First-principles data

Compound; Symmetry; System; Theory; Remark; Result; measured
Ba5Bi3F; #140; -; r²SCAN+rVV10; -; formation energy -1.7 eV atom⁻¹; -
Cs2Hg3S4; #72; -; r²SCAN+rVV10; -; "elastic modulus c44 16.1 GPa; elastic modulus c55 9.3 GPa; elastic modulus c66 17.9 GPa"; -
eta-Ti3N2; -; -; PBEsol; -; lowest Γ-point phonon frequency excluding acoustic modes (imaginary reported as negative) 139.7 cm⁻¹; -
CaGe2P2; #105; -; r²SCAN shifted to the HSE06 gap; -; "refractive index in the long-wavelength limit 3.32; electronic part of the relative permittivity (ε_el) 11.1; index of refraction at 589 nm 4.12; birefringence in the long-wavelength limit 0.315; birefringence Δn at 589 nm 0.422; direct-transition absorption onset at α = 1 × 10⁴ cm⁻¹ 1.93 eV"; -
LaAu4In2; I4/mmm; -; r²SCAN; -; K_0 103 GPa; -
CrOSe; #12; at 300 K; r²SCAN; -; "frequency below which phonons contribute 50% of κ_L in 100 nm grains 94 cm⁻¹; frequency below which phonons contribute 90% of κ_L in 100 nm grains 244 cm⁻¹"; -
FeNi7Pd2; #10; -; r²SCAN + spin-orbit coupling; -; "magnetocrystalline anisotropy constant 0.83 MJ/m³; magnetocrystalline anisotropy energy 0.075 meV per magnetic atom; anisotropy field 2.4 T; magnetic hardness parameter κ 1.18; upper bound on (BH)_max 149 kJ/m³; spin magnetization μ₀M 0.86 T"; -
tin sesquisulfide; #11; at 300 K; r²SCAN+rVV10; -; "median speed of heat-carrying phonons along the lowest-κ direction 1.5 km/s; median phonon scattering time for heat-carrying modes in the direction of poorest heat conduction 52 ps"; -
Ti2ZnGa; #123; -; PET-MAD-S 1.6 (machine-learned potential); -; formation energy -0.4 eV atom⁻¹; -
MgIrSb; #216; -; r²SCAN; metallic, and in good metals electrons carry most of the heat; "ratio of bulk to shear moduli (K/G) 3.02; longitudinal sound velocity 4.34 km/s; transverse acoustic velocity 2.08 km/s; average sound speed v_avg 2.34 km/s; Θ_D 256 K; glass limit of κ_lat 0.64 W/mK"; -
BaAg2GeS4; #121; free holes; HSE06 + spin-orbit coupling; -; "Seebeck coefficient (1e+18 cm⁻³ doping, 300 K) 418 uV/K; Seebeck coefficient (1e+19 cm⁻³ doping, 300 K) 226 uV/K; Seebeck coefficient (1e+20 cm⁻³ doping, 300 K) 77 uV/K; Seebeck coefficient (1e+21 cm⁻³ doping, 300 K) 40 uV/K"; -
NaRhZrO4; Imma; interstitial H, in the growth that favours it most; r²SCAN with HSE06 band edges; -; "ΔE_f(q = +1) with the Fermi energy at the VBM -0.75 eV; ΔE_f(q = 0) with the Fermi energy at the VBM 1.19 eV; ΔE_f(q = -1) with the Fermi energy at the VBM 3.23 eV"; -
chalcopyrite MgSiAs2; I-42d; -; HSE06; -; computed direct gap E_g^dir 1.78 eV; band gap 1.83 eV
Ag5(BF4)2F4; #2; -; r²SCAN; -; "elastic modulus c45 3.2 GPa; elastic modulus c46 0.0 GPa; elastic modulus c56 0.6 GPa"; -
Pd2AuSn2; P3m1; -; r²SCAN; -; computed energy gap including spin-orbit interaction 0.00 eV; -
(001) Ga8Ge surface; #69; -; r²SCAN; -; specific surface energy 0.5 J/m^2; -
Y5Mo2O12; #12; Mo 3d photoelectron line, reference: molybdenum, in space group 229; r²SCAN; -; ΔBE (initial-state contribution) 1.73 eV; -
W3VC2N2; #166; -; PBEsol; -; "elastic stiffness coefficient c33 488.3 GPa; elastic stiffness coefficient c44 200.5 GPa; polycrystalline Poisson's ratio ν (Hill average) 0.333; polycrystalline longitudinal sound velocity 6.330 km/s; transverse sound velocity v_t of the polycrystalline aggregate 3.168 km/s; Debye characteristic temperature from elastic data 495.1 K"; -
(11-20) LaYGeSe surface; #160; 8.4 Å film; r²SCAN+SOC; -; E_vac − E_VBM 3.5 eV; -
PdPtGe2; #11; -; r²SCAN; -; K_0 145 GPa; -
Ba5O4; #87; -; r²SCAN; -; V/N 24 A^3/atom; -
Ca4Sb2S; I-42d; -; r²SCAN and r²SCAN+rVV10; -; "largest linear electro-optic coefficient 2.59 pm/V; maximum electro-optic figure of merit n³r 58.1 pm/V; largest n³r divided by the dielectric constant along the field 1.33 pm/V"; -
W2SnP; #99; -; HSEsol; -; Debye characteristic temperature from elastic data 406.8 K; -
BaSrCo2O6; P-6m2; -; r²SCAN+U; -; average cobalt spin moment with its induced spin polarisation included 1 Bohr magnetons; -